Computed values

According to r2SCAN meta-GGA, cubic FeRu₂Ti [Fm3̄m] has a volume of 14 Å³ per atom.

At the r2SCAN meta-GGA level, Rh3Ir [P63/mmc] shows a volume of 14 Å³ per atom.

At the r2SCAN meta-GGA level, orthorhombic CoMn₁₅ [Cmmm] (remark: doubtful) shows a volume of 14 Å³ per atom.

At the r2SCAN+rVV10 level, triclinic Ag₈GeTe₆ [P1] shows a volume of 26 Å³ per atom.

At the r2SCAN meta-GGA level, LaRhPt [Imma] shows a volume of 19 Å³ per atom.

At the r2SCAN meta-GGA level, a random substitutional alloy of Mg₀.₃₇₅Zn₀.₆₂₅GeP₂ [I4̄2d] shows a volume of 21 Å³ per atom.

According to r2SCAN meta-GGA, Fe5SiC [Cmc21] has a volume of 10 Å³ per atom.

According to r2SCAN+rVV10, trigonal Cl₄Ga₄Hf₈N₈S₂Zn₃ [P3̄] has a volume of 17 Å³ per atom.

At the r2SCAN meta-GGA level, monoclinic AlMn₅ [C2/m] shows a volume of 14 Å³ per atom.

According to r2SCAN meta-GGA, tetragonal BaGaPt₂Zn [I4̄m2] has a volume of 21 Å³ per atom.

At the DFT-LDA level, tetragonal rubidium [I4₁/amd] shows a volume of 82 Å³ per atom. Experimentally, Rb (Im-3m) has a volume of 88.56 Å³/atom (90 K, diffraction).

According to r2SCAN+U, monoclinic FeLi₂O₃ [P2₁/c] has a volume of 8 Å³ per atom.

At the r2SCAN meta-GGA level, rhombohedral BaCeP₂ [R3̄m] shows a volume of 29 Å³ per atom.

According to SevenNet-0 (machine-learned potential), orthorhombic Co₂FeSn₃ [Cmmm] (remark: not the ground state) has a volume of 17 Å³ per atom.

According to AM05, Li3H3I2ClBr3 [Cm] has a volume of 27 Å³ per atom.

At the r2SCAN+rVV10 level, orthorhombic In₃PS₃ [Pmn2₁] shows a volume of 26 Å³ per atom.